First-principles data

Task: estimate the HSE06 result for monoclinic palladium selenite (PdSeO3) (P2_1/m).
Answer: calculated E_g (direct) 3.14 eV and calculated E_g^SOC 2.70 eV
As measured, PdSeO3 (P21/m) has an optical gap of 2.71 eV (nanostructure, 2 layers, UV-vis absorption).

Task: estimate the HSE06 + SOC result for the junction between GaAsP (P fraction 0.125) and InGaP (In fraction 0.5), pseudomorphic on In0.125Al0.875As(001).
Answer: conduction band offset of In0.5Ga0.5P with respect to GaAs0.875P0.125 0.156 eV, valence band offset of GaAs0.875P0.125 with respect to In0.5Ga0.5P 0.431 eV, calculated band gap of GaAs0.875P0.125 1.220 eV and calculated band gap of In0.5Ga0.5P 1.807 eV

Task: estimate the LDA result for monoclinic Br3CaClInTl (Cm) (remark: doubtful: it includes the strain energy of another functional's geometry).
Answer: CaTlInBr4–CaTlInCl4 mixing energy (Cm endmembers as reference) 7.265 meV/atom

Task: estimate the r²SCAN, with a whole hole result for orthorhombic LiMnVO4 (lithium manganese vanadium oxide) (Cmcm).
Answer: σ_abs at the first O K-edge XAS peak (FCH) 0.735 Mb, position of the first O K-edge XANES peak (full core hole) 530.73 eV, position of the first maximum in the first derivative of the full-core-hole O K-edge XAS spectrum 530.2 eV and photon energy of the most intense O 1s NEXAFS resonance with a full core hole 532.7 eV

Q: What does r²SCAN+rVV10 give for KHgBr (P4/nmm)?
A: The DOS at E_F with SOC is 0.10 per eV per atom.

Q: What does r²SCAN+rVV10 with HSE06 band edges give for I4/mcm Ba3SiO5(001) with a Pnma Na2S5(001) overlayer?
A: The valence band offset of Na2S5 with respect to Ba3SiO5 is -0.337 eV and the conduction band offset of Na2S5 with respect to Ba3SiO5 is -2.50 eV.

Q: What does r²SCAN+rVV10 give for F-43m GaAs(110) on Fd-3m Ge(110), fit 2 (remark: this method missed its lab check)?
A: The valence band offset of GaAs with respect to Ge is -0.57 eV and the conduction band offset of GaAs with respect to Ge is -0.02 eV.
Experiment gives the interface of GaAs with Ge a valence band offset of 0.53 eV (Ge's edge is the higher, (110) face, Ge grown on GaAs at 425 °C, XPS) and a conduction band offset of 0.15 eV (in size, 298 K, non-degenerate p-type Ge on non-degenerate GaAs, approximate, derived from built-in voltages).

Q: What does r2SCAN give for the (100) facet of orthorhombic ScFe4Si2 (scandium iron silicide) (Pnnm) (top layer half a layer of Sc, then Fe)?
A: The work function is 3.74 eV.

Task: estimate the r2SCAN result for cubic V6GaAs (vanadium gallium arsenide) (Pm-3).
Answer: V-site V_zz -2.02 ×10²¹ V/m², EFG asymmetry (V) 0.05, magnitude of the V quadrupole coupling constant 2.54 MHz, V NQR frequency ν_NQR (highest line) 0.544 MHz, Ga-site V_zz 0.00 ×10²¹ V/m² and As-site V_zz 0.00 ×10²¹ V/m²

Q: What does r2SCAN give for hexagonal intermetallic YbHg3 (P6_3/mmc) (remark: metallic, and in good metals electrons carry most of the heat)?
A: The ratio of bulk modulus to shear modulus is 3.91, the longitudinal speed of sound is 2.24 km s⁻¹, the transverse speed of sound is 0.98 km s⁻¹, the mean sound speed is 1.11 km s⁻¹, the θ_Debye is 114 K and the minimum lattice contribution to the thermal conductivity is 0.28 W/m·K.

Task: estimate the r2SCAN result for Ca2LaAu3 (Cmmm).
Answer: magnitude of the La quadrupole coupling constant 18.9 MHz and La NQR frequency ν_NQR (highest line) 4.04 MHz

Task: estimate the HSE06 result for monoclinic cobalt hydroxybromide (Co2(OH)3Br) (C2/m).
Answer: maximum absolute site-projected moment within Co spheres 2.66 μB

Q: What does r²SCAN+U give for triclinic AgCoF3 (silver cobalt fluoride) (P-1)?
A: The stiffness matrix element C45 is -0.7 GPa, the stiffness matrix element C46 is -3.4 GPa and the stiffness matrix element C56 is -0.3 GPa.

Q: What does r2SCAN give for Ba2Au3InSn4 (P-4m2)?
A: The free-carrier plasma frequency is 3.94 eV, the square root of the mean-square Fermi velocity is 6.70 ×10⁵ m/s, the electrical resistivity times electron MFP is 23.0 ×10⁻¹⁶ Ω m², the min. plasma freq. is 2.52 eV, the ω_p,max is 4.49 eV and the resistivity–mean free path product along the best axis is 18.2 ×10⁻¹⁶ Ω m².

Task: estimate the r2SCAN result for WPt6In (P4/mmm).
Answer: net spin moment 0.08 Bohr magnetons per atom

Task: estimate the r²SCAN+rVV10 shifted to the HSE06 gap result for HgGaSeCl (P3m1).
Answer: calculated absorption onset energy minus bandgap 0.83 eV, direct absorption onset at α = 10 μm⁻¹ 2.85 eV, optical absorption coefficient for vertical transitions at a wavelength of 589 nm 0.00 per μm and limiting efficiency of a 0.5-micrometre-thick solar cell based on the direct absorption spectrum 8.1 %

Q: What does r2SCAN give for tetragonal intermetallic SrNi4Ga2 (I4/mcm)?
A: The reflectance at 450 nm is 46 %, the reflectance at 550 nm is 52 %, the reflectance at 633 nm is 56 % and the reflectance at 650 nm is 56 %.

Task: estimate the r²SCAN+rVV10 result for the γ-copper(I) bromide (210) surface (F-43m).
Answer: surface energy 0.27 J/m^2

Task: estimate the r2SCAN result for tetragonal Ba2LaIrO6 (barium lanthanum iridium oxide) (P4_2/m).
Answer: ratio of bulk modulus to shear modulus 3.34, longitudinal speed of sound 5.00 km s⁻¹, transverse speed of sound 2.31 km s⁻¹, mean sound speed 2.61 km s⁻¹, θ_Debye 309 K and minimum lattice contribution to the thermal conductivity 0.85 W/m·K

Task: estimate the r²SCAN+rVV10 result for Fm-3m PtSn2(111) on top of R-3 MgTiO3(0001).
Answer: shortest nearest-neighbour distance across the interface 2.62 Å and interface dipole Δ 1.37 eV

Q: What does r²SCAN+rVV10 give for a-HfO2-TiO2-ZrO2 (molar ratio 51:35:14) (remark: a learned potential made the glass)?
A: The specific mass is 7.08 g/cm³.

Q: What does r²SCAN+rVV10 give for rhombohedral AuLaSSb (R-3m)?
A: The unscreened Drude plasma frequency ħω_p is 2.43 eV, the lowest unscreened intraband plasma energy over electric-field directions is 0.72 eV, the position of the lowest plasmon resonance is 11.38 eV, the solar absorptance of an opaque sample is 59 %, the fraction of daylight transmitted by a 10-nm-thick film is 38 % and the spectral width of the hyperbolic regime is 0.18 eV.

Task: estimate the PET-OMat-S (machine-learned potential) result for cubic intermetallic Sc2AlTl (Fm-3m).
Answer: lowest optical phonon frequency at Γ (imaginary shown as negative) 134.3 cm⁻¹

Q: What does r²SCAN+rVV10 give for monoclinic Ba6BiI3Sb2 (C2/m)?
A: The calculated spin-orbit-corrected direct band-gap energy is 0.79 eV.